We ran r2SCAN+U+rVV10 on NaFeBr4 (space group Pnma) and found that its atomic volume is 31.0 Å^3/atom. We ran r2SCAN on cubic Fe2RhGa (space group F-43m, #216) and found that its interband part of Im ε(ω) at a photon energy of 3 eV is 19 and its interband part of Im ε(ω) at a photon energy of 5 eV is 7.9. When cubic MgYZnGa (space group F-43m, #216) is calculated with r2SCAN, the mass density is 5.163 g cm⁻³, the average nearest-neighbor distance is 2.960 Å, the cell parameter a is 6.836 Å and the average distance from the Zn site to its 8 nearest neighbors is 2.960 Å. When tetragonal HfRhPtGa (space group I-4m2, #119) is calculated with r2SCAN, the DOS at EF is 0.12 per eV per atom. When monoclinic C2H9Ag2N2S3Sb (space group Pc, #7) is calculated with r2SCAN+rVV10, the rigidity modulus is 10.8 GPa, the Young's modulus (Y) is 28.7 GPa, the Poisson's coefficient ν is 0.32, the mass density is 3.50 g cm⁻³, the bulk modulus (K) is 26.3 GPa and the universal elastic anisotropy (AU) is 0.55. When H2V2O5 (space group C2/m) is calculated with PBEsol+SOC, the density of states within about 0.2 eV of the Fermi energy is 0.292 states/eV per atom, the largest on-site spin moment is 1.000 Bohr magnetons and the magnitude of the largest atomic orbital magnetic moment is 0.029 Bohr magnetons. When Co5Ni (space group P-62m) is calculated with r2SCAN, the Co 3d PDOS at EF (states/eV/Co atom) is 0.74 and the Ni 3d PDOS at EF (states/eV/Ni atom) is 0.74. We ran r2SCAN+U on monoclinic CoMn2O5 (space group P21, #4) and found that its mass density is 5.02 g cm⁻³ and its energy above the convex hull of competing phases is 14 meV atom⁻¹. When Na2ZrSeS2 (space group C2/m) is calculated with r2SCAN, the S-site Vzz is -1.13 ×10²¹ V/m², the quadrupole asymmetry parameter for sulfur is 0.38, the S quadrupolar coupling magnitude is 1.90 MHz and the highest S NQR frequency is 0.974 MHz. Experimentally, CuGaI4 (I-4) has a volume of 35.91 Å³/atom (diffraction). We ran r2SCAN+rVV10 on tetragonal CuGaI4 (space group P-42c, #112) and found that its atomic volume is 35.1 Å^3/atom. When triclinic Rb2CdPu3O12 (space group P1, #1) is calculated with r2SCAN, the electron density-of-states effective mass is 5.3 mₑ, the conduction-band effective DOS at 300 K is 3e+20 cm⁻³, the energy difference from the first conduction band to the next with the same spin is 0.16 eV, the ΔE from CBM to opposite-spin CBM is 0.08 eV, the hole effective mass is 22 mₑ and the valence band DOS mass is 8.9 mₑ. We ran HSE06 on NaMo3Se3 (space group P63/m) and found that its theoretical energy band gap is 0.35 eV. We ran r2SCAN with HSE06 band edges on a vacancy on the oxygen sublattice in cubic Sc2O3 (space group Ia-3, #206) and found that its ZPL position for hole capture by a center of charge +1 is 3.26 eV and its mean phonon energy of the q → q + 1 hole-capture transition with q = +1 is 56 meV. We ran r2SCAN on tetragonal NiPt9Ga2 (space group P4/mmm, #123) and found that its nickel 3d occupation number per atom is 8.7, its occupied Ni 3d band center relative to the Fermi level is -2.24 eV, its platinum 5d occupation number per atom is 8.9, its occupied Pt 5d band center relative to the Fermi level is -3.53 eV, its gallium 4s occupation number per atom is 1.2 and its occupied Ga 4s band center relative to the Fermi level is -7.12 eV. We ran HISS on tetragonal Au2AgZn (space group P4/mmm, #123) and found that its lowest optical phonon frequency at Γ (imaginary shown as negative) is 64.61 cm⁻¹. When rhombohedral BaSrCuAl (space group R3m, #160) is calculated with r2SCAN+rVV10, the Cu quadrupolar coupling magnitude is 23.2 MHz and the highest Cu NQR frequency is 11.6 MHz. We ran r2SCAN with HSE06 band edges on O on N's site in Mg2NF (space group I41/amd) and found that its (1+/0) level relative to the valence band maximum is 3.56 eV and its (1+/0) level's depth below the conduction band minimum is 0.04 eV. When the Al(111)/MgPSe3(0001) interface is calculated with r2SCAN+rVV10 (remark: this method failed a lab check: work of separation), the interfacial work of separation is 0.419 J/m2. When triclinic CaNbO3 (space group P-1, #2) is calculated with r2SCAN, the electron effective mass along a direction 10° from [100] is 1.6 mₑ, the electron effective mass along a direction 14° from [1−1−1] is 4.2 mₑ and the electron effective mass along a direction 16° from [01−1] is 7.3 mₑ. We ran r2SCAN with spin–orbit coupling on tetragonal MnFeZn2 (space group P4mm, #99) and found that its spin magnetization is 1.38 T. When hexagonal Na4Pt3 (space group P6/mmm, #191) is calculated with r2SCAN, the volume-normalized absorption cross section of a small nanosphere in water (400–700 nm) is 23 μm²/μm³ and the volume-normalized absorption cross section of a small nanosphere in water (700–1350 nm) is 9.5 μm²/μm³. When SrCaAu4 (space group Immm) is calculated with r2SCAN, the theoretical energy band gap is 0.00 eV. When HfVCr4 (space group F-43m) is calculated with r2SCAN, the reflectivity for light of wavelength 450 nm is 64 %, the reflectivity for light of wavelength 550 nm is 67 %, the reflectivity for light of wavelength 633 nm is 68 % and the reflectivity for light of wavelength 650 nm is 68 %. We ran r2SCAN on monoclinic Cu2BS3 (space group Cc, #9) and found that its rigidity modulus is 43.0 GPa, its Young's modulus (Y) is 114 GPa, its Poisson's coefficient ν is 0.32, its mass density is 4.28 g cm⁻³, its bulk modulus (K) is 105 GPa and its universal elastic anisotropy (AU) is 0.84. We ran r2SCAN on tetragonal Ti2Fe2Pt2GaAl (space group P-4m2, #115) (remark: metallic, and in good metals electrons carry most of the heat) and found that its Pugh's ratio B/G is 2.29, its vl is 5.20 km/s, its transverse elastic wave velocity vt is 2.73 km/s, its average elastic wave velocity vm is 3.05 km/s, its characteristic Debye temperature Θ is 377 K and its minimum lattice thermal conductivity κ_min is 1.0 W/m-K. When CsAg2Cl3 (space group Immm) is calculated with r2SCAN+rVV10, the nearest-neighbour Ag–Cl distance is 2.56 Å and the nearest-neighbour Cs–Cl distance is 3.53 Å. When K3UGe2O8 (space group P-3m1) is calculated with r2SCAN+U, the electron effective mass m* is 3.30 mₑ. When monoclinic Cs2LiMnCl6 (space group C2/m, #12) is calculated with r2SCAN+U+rVV10 shifted to the HSE06 gap, the theoretical blueshift of the absorption onset from the bandgap is 0.13 eV, the absorption threshold for vertical transitions at α = 10 μm⁻¹ is 2.69 eV, the direct absorption coefficient at 589 nm is 1.8 per μm and the ideal PCE at 0.5 μm absorber thickness (direct transitions only) is 18.3 %. When a neutral Ru vacancy in TiRuP (space group P-62m) (Ru-rich) is calculated with r2SCAN, the unrelaxed E_form is 1.60 eV and the change in total magnetic moment is 0.0 Bohr magnetons. When orthorhombic Rb2SiO3 (space group Cmce, #64) is calculated with HSE06, the theoretical energy band gap is 5.02 eV. When free holes in hexagonal Cu3Ta7O19 (space group P63/m, #176) is calculated with r2SCAN with spin–orbit coupling (remark: The undoped crystal's own electrons and holes change the coefficient by 10 μV/K or more up to 10¹⁸ per cm³ at 900 K, and the second set's often at heavier doping and lower temperature too. Those values hang on the gap, and on giving electrons and holes the same relaxation time. r2SCAN usually makes a gap too narrow. In the DFT code and without spin-orbit coupling, HSE06 gives these bands a gap of 2.45 eV), the thermopower at 600 K for a doping level of 1e+18 cm⁻³ is 771 uV/K, the thermopower at 600 K for a doping level of 1e+19 cm⁻³ is 573 uV/K, the thermopower at 600 K for a doping level of 1e+20 cm⁻³ is 375 uV/K and the thermopower at 600 K for a doping level of 1e+21 cm⁻³ is 183 uV/K. We ran LAK on Li2HgSnS2Te2 (space group C2) (remark: doubtful: it includes the strain energy of another functional's geometry) and found that its heat of formation is -0.67 eV/atom.